| formula | space group | case | theory | result | measured |
|---|---|---|---|---|---|
| briartite (Cu₂FeGeS₄) | - | - | r2SCAN meta-GGA | phonon entropy Sph(50 K) 24.0 J/(mol K); phonon entropy Sph(100 K) 75.2 J/(mol K); phonon entropy Sph(200 K) 167.2 J/(mol K); phonon entropy Sph(298 K) 235.2 J/(mol K); phonon entropy Sph(600 K) 367.2 J/(mol K); phonon entropy Sph(1000 K) 467.2 J/(mol K) | - |
| Eu2Pt4AlSi3 | P-4m2 | - | r2SCAN meta-GGA | convex hull distance ΔE_hull 5 meV atom⁻¹; E_coh 5.56 eV/atom; N(EF) 0.76 per eV per atom; bare Sommerfeld coefficient 18.0 mJ/(mol K²); density ρ 11.01 g/cm3; spin-orbit-corrected formation energy per atom -1.088 eV/atom | - |
| Sc2V4Fe3C3 | C2/c | - | r2SCAN meta-GGA | convex hull distance ΔE_hull 16 meV atom⁻¹; E_coh 5.74 eV/atom; N(EF) 0.54 per eV per atom; bare Sommerfeld coefficient 15.2 mJ/(mol K²); density ρ 5.63 g/cm3 | - |
| α-MgSO₄ | - | under 7.5 GPa pressure | PET-OMAD-S (machine-learned potential) | lowest optical phonon frequency at Γ (imaginary shown as negative) 150.4 1/cm; mean linear expansion coefficient α at 300 K 6.083 10⁻⁶/K; thermodynamic Grüneisen parameter γth at 300 K 0.739; heat capacity Cp at 300 K 93.54 J/(mol K); S at 298.15 K 81.48 J/(mol K) | MgSO4 (Cmcm) at ambient pressure: linear thermal expansion coefficient 12.5 10⁻⁶/K (300 K, neutron powder diffraction); MgSO4 (orthorhombic) at ambient pressure: standard entropy 91.6 J/(mol K) (298 K); MgSO4 (phase not stated) at ambient pressure: heat capacity 96.5 J/(mol K) (298 K) |